According to r2SCAN meta-GGA, monoclinic Ca3CuIrO6 in C2/c, No. 15 has an isochoric heat capacity CV at T = 50 K of 33 J/(mol K), an isochoric heat capacity CV at T = 100 K of 98 J/(mol K), an isochoric heat capacity CV at T = 200 K of 183 J/(mol K), an isochoric heat capacity CV at T = 298 K of 222 J/(mol K), an isochoric heat capacity CV at T = 600 K of 260 J/(mol K) and an isochoric heat capacity CV at T = 1000 K of 268 J/(mol K).

According to r²SCAN+rVV10, rhombohedral ordered In0.2Ga0.8Sb in R3m, No. 160 has an isochoric heat capacity CV at T = 50 K of 19.2 J/(mol K), an isochoric heat capacity CV at T = 100 K of 35.0 J/(mol K), an isochoric heat capacity CV at T = 200 K of 45.0 J/(mol K), an isochoric heat capacity CV at T = 298 K of 47.6 J/(mol K), an isochoric heat capacity CV at T = 600 K of 49.4 J/(mol K) and an isochoric heat capacity CV at T = 1000 K of 49.6 J/(mol K).

According to r2SCAN meta-GGA, orthorhombic Al5O3N3 in Pmm2, No. 25 has an isochoric heat capacity CV at T = 50 K of 8 J/(mol K), an isochoric heat capacity CV at T = 100 K of 40 J/(mol K), an isochoric heat capacity CV at T = 200 K of 113 J/(mol K), an isochoric heat capacity CV at T = 298 K of 168 J/(mol K), an isochoric heat capacity CV at T = 600 K of 238 J/(mol K) and an isochoric heat capacity CV at T = 1000 K of 261 J/(mol K).

At the r2SCAN meta-GGA level, rhombohedral CaGa2Sb2O7 in R32, No. 155 shows an isochoric heat capacity CV at T = 50 K of 56 J/(mol K), an isochoric heat capacity CV at T = 100 K of 119 J/(mol K), an isochoric heat capacity CV at T = 200 K of 192 J/(mol K), an isochoric heat capacity CV at T = 298 K of 233 J/(mol K), an isochoric heat capacity CV at T = 600 K of 277 J/(mol K) and an isochoric heat capacity CV at T = 1000 K of 292 J/(mol K).

According to r2SCAN meta-GGA, tetragonal Ca2ZnN2 in I4/mmm, No. 139 has an isochoric heat capacity CV at T = 50 K of 15.5 J/(mol K), an isochoric heat capacity CV at T = 100 K of 50.0 J/(mol K), an isochoric heat capacity CV at T = 200 K of 87.5 J/(mol K), an isochoric heat capacity CV at T = 298 K of 103.5 J/(mol K), an isochoric heat capacity CV at T = 600 K of 118.5 J/(mol K) and an isochoric heat capacity CV at T = 1000 K of 122.5 J/(mol K).

According to r2SCAN meta-GGA, trigonal EuZn2As2 in P-3m1, No. 164 has an isochoric heat capacity CV at T = 50 K of 49.0 J/(mol K), an isochoric heat capacity CV at T = 100 K of 91.5 J/(mol K), an isochoric heat capacity CV at T = 200 K of 114.5 J/(mol K), an isochoric heat capacity CV at T = 298 K of 120.0 J/(mol K), an isochoric heat capacity CV at T = 600 K of 123.5 J/(mol K) and an isochoric heat capacity CV at T = 1000 K of 124.5 J/(mol K). Experiment gives it a heat capacity of 124 J/(mol K) (single crystal, 300 K, relaxation calorimetry).

According to r²SCAN+rVV10, monoclinic Li(NH3)B3H8 in Cc, No. 9 has an isochoric heat capacity CV at T = 50 K of 37 J/(mol K), an isochoric heat capacity CV at T = 100 K of 70 J/(mol K), an isochoric heat capacity CV at T = 200 K of 117 J/(mol K), an isochoric heat capacity CV at T = 298 K of 155 J/(mol K), an isochoric heat capacity CV at T = 600 K of 242 J/(mol K) and an isochoric heat capacity CV at T = 1000 K of 306 J/(mol K).

At the r²SCAN+U level, monoclinic Cu2NiSnO4 in P2/m, No. 10 shows an isochoric heat capacity CV at T = 50 K of 32.8 J/(mol K), an isochoric heat capacity CV at T = 100 K of 71.2 J/(mol K), an isochoric heat capacity CV at T = 200 K of 126.4 J/(mol K), an isochoric heat capacity CV at T = 298 K of 156.0 J/(mol K), an isochoric heat capacity CV at T = 600 K of 186.4 J/(mol K) and an isochoric heat capacity CV at T = 1000 K of 194.4 J/(mol K).

According to r2SCAN meta-GGA, triclinic Pd3(AsO4)2 in P-1, No. 2 has an isochoric heat capacity CV at T = 50 K of 46 J/(mol K), an isochoric heat capacity CV at T = 100 K of 109 J/(mol K), an isochoric heat capacity CV at T = 200 K of 191 J/(mol K), an isochoric heat capacity CV at T = 298 K of 239 J/(mol K), an isochoric heat capacity CV at T = 600 K of 295 J/(mol K) and an isochoric heat capacity CV at T = 1000 K of 313 J/(mol K).

According to r2SCAN meta-GGA, tetragonal Li2CdZrF8 in I-4, No. 82 has an isochoric heat capacity CV at T = 50 K of 38 J/(mol K), an isochoric heat capacity CV at T = 100 K of 106 J/(mol K), an isochoric heat capacity CV at T = 200 K of 204 J/(mol K), an isochoric heat capacity CV at T = 298 K of 247 J/(mol K), an isochoric heat capacity CV at T = 600 K of 284 J/(mol K) and an isochoric heat capacity CV at T = 1000 K of 294 J/(mol K).

At the r2SCAN meta-GGA level, Ba3MgRu2O9 in P-3m1 shows an isochoric heat capacity CV at T = 50 K of 50 J/(mol K), an isochoric heat capacity CV at T = 100 K of 134 J/(mol K), an isochoric heat capacity CV at T = 200 K of 248 J/(mol K), an isochoric heat capacity CV at T = 298 K of 302 J/(mol K), an isochoric heat capacity CV at T = 600 K of 352 J/(mol K) and an isochoric heat capacity CV at T = 1000 K of 366 J/(mol K).

At the r²SCAN+rVV10 level, orthorhombic Rb2PdSe2 in Immm, No. 71 shows an isochoric heat capacity CV at T = 50 K of 62.0 J/(mol K), an isochoric heat capacity CV at T = 100 K of 98.0 J/(mol K), an isochoric heat capacity CV at T = 200 K of 116.5 J/(mol K), an isochoric heat capacity CV at T = 298 K of 121.0 J/(mol K), an isochoric heat capacity CV at T = 600 K of 123.5 J/(mol K) and an isochoric heat capacity CV at T = 1000 K of 124.5 J/(mol K).